Simulation summary

1. BaFeO₃ (C2/m, no. 12): DFT-r2SCAN formation energy -2.2 eV/atom
2. Ca₂LaVO₆ (Cmc2₁, no. 36): DFT-r2SCAN formation energy -3.3 eV/atom
3. ordered Zr₀.₅Hf₀.₅NbN₂ (P6̄m2, no. 187): DFT-PBEsol formation energy -1.6 eV/atom
4. Hg3AsSe4I (P63mc): HSE06+D3 formation energy -0.3 eV/atom
5. MnNi₆BeTe (Amm2, no. 38): r²SCAN+rVV10 formation energy -0.2 eV/atom
6. LiMg₂Ga (Fm3̄m, no. 225): DFT-r2SCAN formation energy -0.2 eV/atom
7. NaAgTa₂O₆ (R3, no. 146): DFT-r2SCAN formation energy -2.6 eV/atom
8. ordered K₀.₅Na₀.₅AsH₂ (C2/c, no. 15): r²SCAN+rVV10 formation energy -0.2 eV/atom
9. rock-salt AgCl (Fm-3m): PBE+D3(BJ) formation energy -0.6 eV/atom; vs measured: formation enthalpy -30.4 kcal/mol (298 K)
10. PrNi₂Si₂ (I4/mmm, no. 139): DFT-r2SCAN formation energy -0.8 eV/atom
11. Pd₉In₂Sn (P4/mmm, no. 123): DFT-r2SCAN formation energy -0.5 eV/atom
12. marcasite-type FeSe2 (Pnnm): SCAN formation energy -0.4 eV/atom; vs measured: formation enthalpy -108.7 kJ/mol, or -0.3755 eV/atom (powder, 298.15 K, assessed thermochemical data)
13. VFeCoBe (P4₂/mmc, no. 131): DFT-r2SCAN formation energy -0.2 eV/atom
14. Ge₄As₂Te₇ (R3̄m, no. 166): r²SCAN+rVV10 formation energy 0.0 eV/atom
15. Mo₃Fe₉Ga₄Al₂ (Pmmn, no. 59): DFT (LDA) formation energy -0.2 eV/atom
16. gamma-PdCl₂ (P2₁/c, no. 14): HSE06+D3 formation energy -0.7 eV/atom; vs measured: PdCl2 (phase not stated): formation enthalpy -41 kcal/mol, or -0.593 eV/atom (298 K)
17. MgBeSe₂ (P3m1, no. 156): PET-MAD-S 1.6 (machine-learned potential) formation energy -1.1 eV/atom
18. ZrNiCuSn (F4̄3m, no. 216): DFT-r2SCAN formation energy -0.4 eV/atom
19. HfSnS₄ (Imma, no. 74): DFT (LDA) formation energy -1.1 eV/atom
20. AgAu₂Zn (Fm3̄m, no. 225): DFT-r2SCAN formation energy -0.1 eV/atom
21. SrAlSbTe₄ (Pmma, no. 51): DFT-r2SCAN formation energy -0.7 eV/atom
22. NaAsTe₂ (R3̄m, no. 166): r²SCAN+rVV10 formation energy -0.4 eV/atom
23. ScCrC₂ (P6₃/mmc, no. 194): DFT-PBE formation energy -0.4 eV/atom
24. WReTe2 (Pm): DFT (LDA) formation energy 0.0 eV/atom